Calculated properties

DFT (r2SCAN) gives Sc3AsSe2 [C2/m] an energy of formation of -1.79 eV per atom.
DFT (PBEsol) predicts that Ti3NbZn8 [P3m1] has a volume of 14.5 Å³ per atom.
hybrid DFT (HSE06) predicts that RaCeN$_{2}$ [P6$_{3}$/mmc, No. 194] has a computed band gap of 1.51 eV.
r2SCAN with HSE06 band edges gives carbon at the nitrogen position (C$_{N}$) in Ca$_{4}$PdN$_{2}$ [Cmcm, No. 63] (at the allowed chemical potentials that minimize its formation energy) a formation energy with Fermi level at valence band top (charge +3) of 1.37 eV, a formation energy with Fermi level at valence band top (charge +1) of 2.02 eV and a formation energy with Fermi level at valence band top (charge -1) of 3.48 eV.
r2SCAN with HSE06 band edges gives calcium on the zirconium site (Ca$_{Zr}$) in baghdadite (Ca$_{3}$ZrSi$_{2}$O$_{9}$) a zero phonon line (electron capture at charge -1) of 4.40 eV.
In experiments on Ba2TiO4 (P21/c), the refractive index is 1.891 (at 589 nm, least principal value). r2SCAN shifted to the HSE06 gap predicts that beta-Ba$_{2}$TiO$_{4}$ has a refractive index at long wavelengths of 1.90, an electronic permittivity of 3.63, a refractive index at 589 nm of 1.94, a birefringence at long wavelengths of 0.042, a birefringence at 589 nm of 0.045 and a Abbe number of 38.
r2SCAN+rVV10 shifted to the HSE06 gap gives NaPmMgBr$_{6}$ [P$\bar{3}$1c, No. 163] a refractive index at 589 nm (across c) of 1.88 and a refractive index at 589 nm (along c) of 1.84.
hybrid DFT (HSE06) predicts that Al$_{3}$GaP$_{2}$As$_{2}$ [P$\bar{1}$, No. 2] has a density of 3.377 g/cm³, a mean distance to the nearest neighbour of 2.362 Å, a lattice constant a of 7.880 Å, a lattice constant b of 7.884 Å, a lattice constant c of 8.037 Å and a mean distance from Ga to its 4 nearest neighbours of 2.474 Å.
DFT (r2SCAN) predicts that Ag$_{2}$CdF$_{4}$ [Cmmm, No. 65] has an energy of formation of -1.65 eV per atom.
DFT (r2SCAN) predicts that VNi15Al4 [P4/mmm] has a nearest neighbours (Ni–Ni) of 2.46 Å, a nearest neighbours (V–Ni) of 2.46 Å and a nearest neighbours (Ni–Al) of 2.48 Å.
r2SCAN+rVV10 predicts that SnBi$_{3}$ [Pmmn, No. 59] has an absorption of a small sphere in water (400 to 700 nm) of 6.6 μm²/μm³ and an absorption of a small sphere in water (700 to 1350 nm) of 1.8 μm²/μm³.
DFT (r2SCAN) gives Y$_{6}$ZnAl$_{5}$ [Cmmm, No. 65] a bulk modulus of 66 GPa.
DFT (r2SCAN) predicts that AlNb$_{3}$(AsO$_{4}$)$_{6}$ [R3, No. 146] has an elastic constant (C11) of 94.4 GPa, an elastic constant (C12) of 5.1 GPa, an elastic constant (C13) of 24.8 GPa, an elastic constant (C33) of 53.5 GPa, an elastic constant (C44) of 31.5 GPa and an elastic constant (C14) of -4.1 GPa.
DFT (r2SCAN) gives Sc$_{7}$Cu$_{2}$Se$_{2}$ [Imm2, No. 44] a mean Bader charge (Sc) of 1.26 e, a mean Bader charge (Cu) of -2.70 e and a mean Bader charge (Se) of -1.70 e.
DFT (r2SCAN) gives Ni$_{5}$Cu$_{6}$ [C2/m, No. 12] a states at the Fermi level of 0.82 per eV per atom.
DFT (r2SCAN) predicts that K2Tl(CO3)2 [C2/m] has a wavelength (dip in reflectance) of 570 nm and a reflectance (dip in reflectance) of 7 %.
DFT (r2SCAN) gives La$_{4}$AgCu$_{6}$S$_{10}$ [P$\bar{1}$, No. 2] a states at the Fermi level of 0.44 per eV per atom.
Experimentally, LaCuOS (P4/nmm) has a volume of 17.00 Å³/atom (diffraction). MS0 predicts that LaCuOS [Cmme, No. 67] has a volume of 18.3 Å³ per atom.
HISS predicts that SnS$_{2}$ [Pnnm, No. 58] has a volume of 26.3 Å³ per atom.
DFT (PBEsol) predicts that Al$_{2}$BNP$_{2}$ [Cm, No. 8] has a volume of 13.8 Å³ per atom.
DFT (r2SCAN) predicts that Na3HPo [Pm-3m] has a field gradient Vzz (Na) of -0.55 ×10²¹ V/m², a field gradient's asymmetry (Na) of 0.00, a quadrupole coupling size (Na) of 1.39 MHz, a highest NQR line (Na) of 0.693 MHz, a field gradient Vzz (H) of 0.00 ×10²¹ V/m² and a field gradient Vzz (Po) of 0.00 ×10²¹ V/m².
DFT (r2SCAN) gives Ag$_{2}$Sc$_{2}$GeO$_{6}$ [C2/m, No. 12] a rms displacement at 298 K (Ag, a) of 0.145 Å, a rms displacement at 298 K (Ag, b) of 0.121 Å, a rms displacement at 298 K (Ag, c) of 0.091 Å, a rms displacement at 298 K (Sc, a) of 0.067 Å, a rms displacement at 298 K (Sc, b) of 0.065 Å and a rms displacement at 298 K (Sc, c) of 0.118 Å.
SG4 predicts that Zr3VC3N [R3m] has an energy of formation of -1.03 eV per atom.
hybrid DFT (HSE06) gives PbNb$_{2}$O$_{6}$ [C2/m, No. 12] (+1.5% (001) biaxial strain) a lowest optical phonon at the zone centre (negative if imaginary) of 43.38 cm⁻¹.